Computed values

With DFT-HSE06, we obtain for cubic GeNi₇ in Fm-3m a mean density of states in a window of roughly ±0.2 eV centred on EF of 0.355 states/eV per atom, a spin polarization ratio near the Fermi energy of -30.97 % and a largest single-site spin moment (m_max) of 0.841 Bohr magnetons.
With BEEF-vdW, we obtain for MoVS3Se in Pm (on the lattice of HfVS3Se) a mean density of states in a window of roughly ±0.2 eV centred on EF of 0.684 states/eV per atom.
With DFT-r2SCAN, we obtain for a (1 1 0) slab of cubic AsCuZn in F-43m (t_film = 10.1 Å) a mean density of states in a window of roughly ±0.2 eV centred on EF of 0.206 states/eV per atom.
With DFT-r2SCAN, we obtain for Mo3In in P4/mmm (on the lattice of Ta3In) a mean density of states in a window of roughly ±0.2 eV centred on EF of 0.664 states/eV per atom, a mean Fermi speed of 3.356 10⁵ m/s, an unscreened plasma energy averaged over polarisation directions of 3.797 eV, an in-plane Drude plasma frequency of 4.221 eV, a Drude plasma frequency for light polarized along c of 2.761 eV and a directionally averaged resistivity–mean free path product of 15.99 10⁻¹⁶ Ω m².
Calculations on tetragonal MgRh₃Ti₂ in P4/mmm with optB88-vdW yield a mean density of states in a window of roughly ±0.2 eV centred on EF of 0.765 states/eV per atom.
With DFT-PBEsol, we obtain for a (11-20) slab of rhombohedral FeNi₃ in R-3m (t_film = 7.4 Å) a mean density of states in a window of roughly ±0.2 eV centred on EF of 1.353 states/eV per atom, a spin polarization ratio near the Fermi energy of -73.25 % and a largest single-site spin moment (m_max) of 2.947 Bohr magnetons.
In the lab, unstrained TiCo2Al (Fm-3m) shows an ordered moment of 0.35 μB (for Co). Calculations on Heusler TiCo2Al in Fm-3m (+3.6% biaxial strain in the (001) plane) with DFT-PBEsol yield a mean density of states in a window of roughly ±0.2 eV centred on EF of 0.603 states/eV per atom, a mean Fermi speed of 2.550 10⁵ m/s, a spin polarization ratio near the Fermi energy of 26.94 %, a largest single-site spin moment (m_max) of 0.524 Bohr magnetons, an E(ε) − E(0) of 27.88 meV per atom and an average in-plane normal stress (+ tensile, − compressive) of 9.930 GPa.
With DFT-HSE06, we obtain for rhombohedral CoNiPt₂ in R-3m a mean density of states in a window of roughly ±0.2 eV centred on EF of 0.279 states/eV per atom, a spin polarization ratio near the Fermi energy of -3.57 % and a largest single-site spin moment (m_max) of 2.171 Bohr magnetons.
Calculations on AgInTe2 in R3m with DFT-HSE06 yield a mean density of states in a window of roughly ±0.2 eV centred on EF of 0.063 states/eV per atom.
With LAK, we obtain for hexagonal CW a mean density of states in a window of roughly ±0.2 eV centred on EF of 0.118 states/eV per atom.
With DFT-HSE06, we obtain for monoclinic Al₂CoNi₃ in P2/m a mean density of states in a window of roughly ±0.2 eV centred on EF of 0.269 states/eV per atom, a spin polarization ratio near the Fermi energy of -1.39 % and a largest single-site spin moment (m_max) of 2.223 Bohr magnetons.
With WC, we obtain for double perovskite Cl₆Cs₂NaSm a mean density of states in a window of roughly ±0.2 eV centred on EF of 1.064 states/eV per atom, a spin polarization ratio near the Fermi energy of 100 % and a largest single-site spin moment (m_max) of 5.139 Bohr magnetons.
Calculations on hexagonal Ga₃Ir₂Ti₃ in P-62m (lattice fixed to that of Ti₃Co₂Ga₃) with DFT-HSE06 yield a mean density of states in a window of roughly ±0.2 eV centred on EF of 0.165 states/eV per atom.
Calculations on MnRuP4 in P2/m with AM05 yield a mean density of states in a window of roughly ±0.2 eV centred on EF of 0.389 states/eV per atom, a spin polarization ratio near the Fermi energy of -81.41 % and a largest single-site spin moment (m_max) of 1.021 Bohr magnetons.
With DFT-PBEsol, we obtain for trigonal C₂In₂Mn₃V in P3m1 a mean density of states in a window of roughly ±0.2 eV centred on EF of 0.697 states/eV per atom, a spin polarization ratio near the Fermi energy of -11.81 %, a Hill-averaged shear modulus GH of 91.67 GPa, a Hill Young's modulus EH of 229.8 GPa, a C11 of 278.3 GPa and a C12 of 89.37 GPa.
With DFT-PBEsol, we obtain for a (0 1 0) slab of orthorhombic Ni₅PPt₆ in Immm (t_film = 10.4 Å) a mean density of states in a window of roughly ±0.2 eV centred on EF of 1.449 states/eV per atom, a spin polarization ratio near the Fermi energy of -55.06 % and a largest single-site spin moment (m_max) of 0.798 Bohr magnetons.
With BLYP, we obtain for a (10-11) slab of hcp Al in P6₃/mmc (t_film = 10.9 Å) a mean density of states in a window of roughly ±0.2 eV centred on EF of 0.474 states/eV per atom.
Calculations on a (1 1 0) slab of tetragonal Al₂InNi₃ in P4/mmm (t_film = 8.3 Å) with DFT-PBEsol yield a mean density of states in a window of roughly ±0.2 eV centred on EF of 0.491 states/eV per atom.
With DFT-r2SCAN, we obtain for a (11-20) slab of rhombohedral CoIr₃ in R-3m (t_film = 8.0 Å) a mean density of states in a window of roughly ±0.2 eV centred on EF of 1.142 states/eV per atom, a spin polarization ratio near the Fermi energy of -17.07 % and a largest single-site spin moment (m_max) of 2.180 Bohr magnetons.
Calculations on hexagonal MgPdY in P-62m with LDA (VWN) yield a mean density of states in a window of roughly ±0.2 eV centred on EF of 0.794 states/eV per atom.
With DFT (LDA), we obtain for hexagonal Au₃V in P6₃/mmc (remark: not the ground state) a mean density of states in a window of roughly ±0.2 eV centred on EF of 1.176 states/eV per atom, a spin polarization ratio near the Fermi energy of 50.14 % and a largest single-site spin moment (m_max) of 1.958 Bohr magnetons.
Calculations on inverse Heusler CoGeMn₂ in F-43m (+3.6% uniaxial deformation along [110]) with DFT-PBEsol (remark: doubtful) yield a mean density of states in a window of roughly ±0.2 eV centred on EF of 0.795 states/eV per atom, a mean Fermi speed of 1.247 10⁵ m/s, a spin polarization ratio near the Fermi energy of 95.72 %, a largest single-site spin moment (m_max) of 2.646 Bohr magnetons, an E(ε) − E(0) of 11.05 meV per atom and a tension-positive uniaxial stress of 9.233 GPa.
With SOGGA11, we obtain for Mg7Sn in Fm-3m (+2% biaxial strain in the (001) plane) a mean density of states in a window of roughly ±0.2 eV centred on EF of 0.424 states/eV per atom, an E(ε) − E(0) of 3.226 meV per atom and an average in-plane normal stress (+ tensile, − compressive) of 0.911 GPa.
Calculations on a (1 1 0) slab of orthorhombic AlLuSi in Cmcm (t_film = 14.7 Å) with DFT-PBEsol yield a mean density of states in a window of roughly ±0.2 eV centred on EF of 0.420 states/eV per atom.
Calculations on orthorhombic Cr₅Ru₃ in Cmmm with DFT-PBEsol yield a mean density of states in a window of roughly ±0.2 eV centred on EF of 0.937 states/eV per atom, a spin polarization ratio near the Fermi energy of 9.68 %, a Hill-averaged shear modulus GH of 97.39 GPa, a Hill Young's modulus EH of 260.4 GPa, a polycrystalline Poisson's ratio ν (Hill average) of 0.337 and a polycrystalline longitudinal elastic wave velocity vl of 6.445 km/s.
Calculations on a (100) film of WMoCr (about 9 Å thick (on the ordered crystal's own axes), with Fe for the outermost Cr) with DFT-r2SCAN yield a mean density of states in a window of roughly ±0.2 eV centred on EF of 0.710 states/eV per atom, a spin polarization ratio near the Fermi energy of -8.28 % and a largest single-site spin moment (m_max) of 2.401 Bohr magnetons.
With r²SCAN+SOC, we obtain for hexagonal AlAuCa in P-62m a mean density of states in a window of roughly ±0.2 eV centred on EF of 0.501 states/eV per atom.
Calculations on tetragonal NiRu₂W in P4/mmm (+1% uniaxial deformation along [001]) with DFT-PBEsol yield a mean density of states in a window of roughly ±0.2 eV centred on EF of 0.609 states/eV per atom, a mean Fermi speed of 4.468 10⁵ m/s, an E(ε) − E(0) of 1.022 meV per atom and a tension-positive uniaxial stress of 2.565 GPa.
With DFT-r2SCAN, we obtain for hexagonal B₂Co₃Ti in P6/mmm a mean density of states in a window of roughly ±0.2 eV centred on EF of 0.463 states/eV per atom, a spin polarization ratio near the Fermi energy of 15.94 % and a largest single-site spin moment (m_max) of 0.357 Bohr magnetons.
Calculations on tetragonal AlGaIn₂S₄ in I-42m with r²SCAN+SOC yield a mean density of states in a window of roughly ±0.2 eV centred on EF of 0.036 states/eV per atom.
Calculations on a (0 1 0) slab of orthorhombic AuCa₂Pt in Amm2 (t_film = 3.9 Å) with r²SCAN+D3(BJ)-ATM (remark: doubtful) yield a mean density of states in a window of roughly ±0.2 eV centred on EF of 0.568 states/eV per atom.
With DFT-PBEsol, we obtain for monoclinic Cu₂HgSeSiTe₃ in Cm a mean density of states in a window of roughly ±0.2 eV centred on EF of 0.033 states/eV per atom.